Simulation summary

Formula, Symmetry, Theory, Volume [Å³ per atom], measured
AgAlO2, P63/mmc, SCAN+rVV10, 10.9, volume = 11.09 Å³/atom (diffraction)